Computed values

Compound & Space group & Theory & Isochoric heat capacity (50 K) [J/(mol K)] & Isochoric heat capacity (100 K) [J/(mol K)] & Isochoric heat capacity (200 K) [J/(mol K)] & Isochoric heat capacity (298 K) [J/(mol K)] & Isochoric heat capacity (600 K) [J/(mol K)] & Isochoric heat capacity (1000 K) [J/(mol K)] & expt. \\
\hline
Rb₂S₂ & Immm & r2SCAN+rVV10 & 50.0 & 76.8 & 90.4 & 94.8 & 98.4 & 99.2 & - \\
Lu(SeO3)Cl & Pnma & r2SCAN & 34.2 & 69.0 & 103.2 & 120.0 & 139.8 & 145.8 & - \\
Cs₂Te₅ & Cmcm & r2SCAN+rVV10 & 119.0 & 155.4 & 169.4 & 172.2 & 174.3 & 174.3 & - \\
Mo₃Al₈ & C2/m & r2SCAN & 21 & 98 & 199 & 235 & 264 & 271 & - \\
Sr₃AgF₇ & Cmcm & r2SCAN & 67 & 151 & 228 & 251 & 268 & 272 & - \\
BiScSe3 & R3m & r2SCAN+rVV10 & 50.0 & 91.0 & 114.0 & 119.5 & 123.5 & 124.5 & - \\
TaPd₂ & Immm & r2SCAN & 25.5 & 53.7 & 68.4 & 71.7 & 74.1 & 74.7 & - \\
LiErO2 & P21/c & r2SCAN & 12.0 & 31.6 & 62.8 & 78.8 & 93.6 & 97.6 & - \\
ortho-II Ba₄Y₂Cu₆O₁₃ & - & r2SCAN & 115 & 278 & 455 & 530 & 598 & 612 & - \\
CuInZrSe₃ & Cmcm & r2SCAN & 67.8 & 113.4 & 138.6 & 144.6 & 148.2 & 149.4 & - \\
Bi₂Sb₂Te₃Se₃ & R3m & r2SCAN+rVV10 & 140 & 210 & 238 & 244 & 248 & 249 & Bi2Sb2Te3Se3 (alloy, R-3m): heat capacity = 255 J/(mol K) (295 K, differential scanning calorimetry) \\
CuMg(SeO3)2 & C2/m & r2SCAN & 33 & 84 & 151 & 188 & 229 & 241 & - \\
ZnInON & Pmc2₁ & r2SCAN & 18.0 & 39.2 & 65.6 & 79.6 & 93.6 & 97.6 & - \\
GdBiO₄ & C2/c & r2SCAN & 24.0 & 55.8 & 99.0 & 120.6 & 141.0 & 146.4 & - \\
BaAg₅ & P6/mmm & r2SCAN & 88.2 & 128.4 & 144.0 & 147.0 & 148.8 & 149.4 & - \\
CdSnSbP & I2₁2₁2₁ & r2SCAN+rVV10 & 39.2 & 66.8 & 88.0 & 94.0 & 98.4 & 99.2 & - \\
GaMoO₄ & I4₁md & r2SCAN+U & 10.2 & 38.4 & 84.0 & 109.8 & 136.8 & 144.6 & - \\
KAmSe4 & P4/nbm & r2SCAN+rVV10 & 69.6 & 115.8 & 139.2 & 144.6 & 148.2 & 149.4 & - \\
CaCu₂F₉ & P321 & r2SCAN & 50 & 124 & 215 & 253 & 286 & 294 & - \\
D1a WNi₄ & - & r2SCAN & 20.5 & 67.0 & 105.0 & 115.0 & 122.0 & 124.0 & heat capacity = 29 cal/(mol K) (298 K) \\
ZrMn₆Ge₆ & P6/mmm & r2SCAN & 57 & 174 & 270 & 298 & 317 & 322 & - \\
FeSn₂(BO₃)₂ & C2/m & r2SCAN+U+rVV10 & 42 & 90 & 153 & 188 & 239 & 260 & - \\
K₃Tb(PO₄)₂ & P2₁/m & r2SCAN & 56 & 134 & 210 & 252 & 312 & 333 & - \\
orthorhombic Ca₂Sn & - & r2SCAN & 30.3 & 55.8 & 69.0 & 72.0 & 74.1 & 74.7 & - \\